First-principles data

Within DFT-r2SCAN, Ba<sub>2</sub>AlSn<sub>3</sub> (Cm) is found to have an absorption of a small sphere in water (400 to 700 nm) of 11 μm²/μm³ and an absorption of a small sphere in water (700 to 1350 nm) of 4.7 μm²/μm³.
rhombohedral LaAlO<sub>3</sub> (R-3c) was studied in DD-r²SCANH, where its computed widest gap near the Fermi level equals 6.243 eV and its computed gap between filled and empty levels equals 6.243 eV. In experiments on LaAlO3 (R-3c), the band gap is 5.6 eV (single crystal, optical measurement).
Within DFT-r2SCAN, Cu<sub>9</sub>Ag (Cmmm) is found to have an interband ε2 (3 eV) of 6.5 and an interband ε2 (5 eV) of 6.4.
Within DFT-r2SCAN, Y<sub>3</sub>O<sub>3</sub>S (R-3) (T = 300 K) is found to have a lattice thermal conductivity within one 100 nm grain (a) of 8.2 W/(m K), a lattice thermal conductivity within one 100 nm grain (b) of 8.2 W/(m K) and a lattice thermal conductivity within one 100 nm grain (c) of 4.1 W/(m K).
Within DFT-r2SCAN, RbLiCrO<sub>4</sub> (P31c) is found to have an elastic constant (C11) of 44.4 GPa, an elastic constant (C12) of 25.1 GPa, an elastic constant (C13) of 22.8 GPa, an elastic constant (C33) of 68.0 GPa, an elastic constant (C44) of 20.9 GPa and an elastic constant (C15) of 3.6 GPa.
Within DFT-HSE06, Ba<sub>2</sub>HgAuAs<sub>2</sub> (P-6m2) is found to have a bulk modulus of 43 GPa.
The (10-10) surface of TiNbGe (P-62m) (17.8 Å film) was studied in DFT-r2SCAN, where its density of states within about 0.2 eV of the Fermi level equals 0.593 states/eV per atom.
Sc<sub>3</sub>Mg<sub>2</sub>Cu<sub>2</sub> (Cmmm) was studied in DFT-r2SCAN, where its permittivity at 633 nm (ε1) equals -6.2 and its permittivity at 633 nm (ε2) equals 14.
Within DFT-HSE06, the CsTa(PO4)2 (001) surface (C2/m, #12) (top layer half a layer of Cs, then O, from the bulk band edges) is found to have a surface ionization energy of 6.67 eV.
A two-dimensional crystal of Ge<sub>4</sub>SSe<sub>3</sub> (Cmc2<sub>1</sub>) (1 monolayer) was studied in DFT (LDA), where its surface ionization energy equals 4.85 eV.
Cobalt at the magnesium position in MgZnSe<sub>2</sub> (Pmn2<sub>1</sub>) was studied in r²SCAN+rVV10 with HSE06 band edges, where its emission width at 300 K (hole capture at charge -1) equals 0.28 eV.
Rb<sub>2</sub>GeOSe<sub>2</sub> (C2/m) was studied in r²SCAN+rVV10, where its field gradient Vzz (Ge) equals 8.72 ×10²¹ V/m², its field gradient's asymmetry (Ge) equals 0.24, its quadrupole coupling size (Ge) equals 41.3 MHz, its highest NQR line (Ge) equals 6.86 MHz, its field gradient Vzz (O) equals -9.49 ×10²¹ V/m² and its field gradient's asymmetry (O) equals 0.86.
KCu<sub>2</sub>Mg<sub>2</sub>V<sub>3</sub>O<sub>12</sub> (C2/c) was studied in DFT-r2SCAN, where its electron density of states mass equals 22 m_e, its effective density of conduction states at 300 K equals 2.6e+21 per cm³, its distance to the next conduction band of its spin equals 0.52 eV, its hole mass equals 7.1 m_e, its hole density of states mass equals 10 m_e and its effective density of valence states at 300 K equals 8.4e+20 per cm³.
HfZr<sub>2</sub>TiO<sub>8</sub> (C222) was studied in SevenNet-l3i5 (machine-learned potential), where its formation energy equals -3.30 eV/atom.
Within DFT-HSE06, Sr3Y3ScSe8 (R-3m) is found to have a computed band gap of 0.00 eV.
EuMgCdAs<sub>2</sub> (P3m1) was studied in DFT-r2SCAN, where its plasma frequency equals 0.19 eV, its rms Fermi velocity equals 1.85 ×10⁵ m/s, its lowest plasma frequency equals 0.12 eV, its highest plasma frequency equals 0.22 eV and its spin polarisation of current equals 74 %.
Ho2Be2SiO7 (P-421m) was studied in DFT-r2SCAN, where its mean phonon frequency (Ho) equals 137 cm-1, its mean phonon frequency (Be) equals 700 cm-1, its mean phonon frequency (Si) equals 601 cm-1 and its mean phonon frequency (O) equals 502 cm-1.
Within DFT-r2SCAN, NbRuB3 (Cmcm) is found to have a states at the Fermi level per eV per atom of its element (Nb 4d) of 0.60, a states at the Fermi level per eV per atom of its element (Ru 4d) of 0.96 and a states at the Fermi level per eV per atom of its element (B 2p) of 0.069.
Sr<sub>2</sub>ZnPdO<sub>5</sub> (Cmc2<sub>1</sub>) was studied in DFT-r2SCAN, where its volume equals 13.3 Å³/atom.
Within optB86b-vdW, Zn<sub>4</sub>S<sub>2</sub>TeSe (I-4) ((1+1) SL) is found to have a volume of 22.6 Å³/atom.
Within r²SCAN+rVV10, C<sub>16</sub>H<sub>10</sub>S<sub>2</sub> (P-1) is found to have an elastic constant (C24) of -1.0 GPa, an elastic constant (C25) of -1.2 GPa, an elastic constant (C26) of 0.2 GPa, an elastic constant (C34) of 2.4 GPa, an elastic constant (C35) of -0.1 GPa and an elastic constant (C36) of -1.5 GPa.
Within DFT-r2SCAN, Y<sub>3</sub>Pd<sub>3</sub>InAl<sub>2</sub> (Amm2) is found to have a nearest neighbours (Pd–Al) of 2.60 Å, a nearest neighbours (Pd–In) of 2.80 Å and a nearest neighbours (Y–Pd) of 2.89 Å.
Within DFT-r2SCAN, Zn<sub>8</sub>SeTe<sub>7</sub> (Pmm2) (applied [100]–[001] shear of +2.4%) is found to have a mean distance to the nearest neighbour of 2.595 Å, a shortest distance from Zn to its first shell of neighbours of 2.493 Å and a longest distance from Zn to its first shell of neighbours of 2.661 Å.
Antimony at the tin position in Li<sub>2</sub>CdSnS<sub>4</sub> (Pmn2<sub>1</sub>) was studied in r²SCAN with HSE06 band edges, where its transition level above valence band (+1/0) equals 2.00 eV, its transition level below conduction band (+1/0) equals 1.06 eV, its transition level above valence band (0/-1) equals 2.13 eV and its transition level below conduction band (0/-1) equals 0.94 eV.
Within DFT-r2SCAN, Zr<sub>2</sub>Pd<sub>3</sub>Zn (P4mm) is found to have a wavelength (dip in reflectance) of 460 nm and a reflectance (dip in reflectance) of 42 %.
Fe<sub>3</sub>GaN (Cmcm) was studied in DFT-r2SCAN, where its site moments (Ga) equals -0.04 μB and its site moments (N) equals 0.06 μB.
Within DFT-r2SCAN, SrZn<sub>2</sub>Ga<sub>5</sub> (Immm) is found to have an electrons per atom (filled shells, Zn 3d) of 9.9, a band centre from the Fermi level (filled shells, Zn 3d) of -7.99 eV, an electrons per atom (filled shells, Ga 4s) of 1.3, a band centre from the Fermi level (filled shells, Ga 4s) of -6.15 eV, an electrons per atom (filled shells, Ga 4p) of 2.4 and a band centre from the Fermi level (filled shells, Ga 4p) of -3.72 eV.
Within r²SCAN + SOC, marcasite FeTe<sub>2</sub> (Pnnm) (remark: The undoped crystal's own electrons and holes change the coefficient by 10 μV/K or more up to 10¹⁹ per cm³ at 600 K and up to 10²⁰ at 900 K, and the second set's often at heavier doping and lower temperature too. Those values hang on the gap, and on giving electrons and holes the same relaxation time. r2SCAN usually makes a gap too narrow) is found to have a undoped Seebeck coefficient (c, 300 K) of 550 μV/K, a undoped Seebeck coefficient (c, 600 K) of 267 μV/K and a undoped Seebeck coefficient (c, 900 K) of 144 μV/K.
Within DFT-r2SCAN, Ba<sub>2</sub>SnAl (R3m) (constrained to the Ba<sub>2</sub>GaAl lattice) (remark: doubtful) is found to have a density of states within about 0.2 eV of the Fermi level of 0.724 states/eV per atom and a mean Fermi velocity of 3.459 10⁵ m/s.
Within DFT-r2SCAN, the (0001) surface plane of CaIn<sub>2</sub> (P6<sub>3</sub>/mmc) (terminated by a half layer of Ca, with In beneath) is found to have a tensile surface stress averaged over directions of 0.1 N/m.
Ca2MgPd3 (R-3m) was studied in DFT-r2SCAN, where its formation energy equals -0.69 eV/atom.
TiWAlC (P-6m2) (uniaxial strain ∥ [1-100]: -1%) was studied in DFT-PBEsol, where its density of states within about 0.2 eV of the Fermi level equals 0.543 states/eV per atom, its energy relative to the unstrained cell equals 1.256 meV/atom and its uniaxial stress, positive in tension equals -2.988 GPa.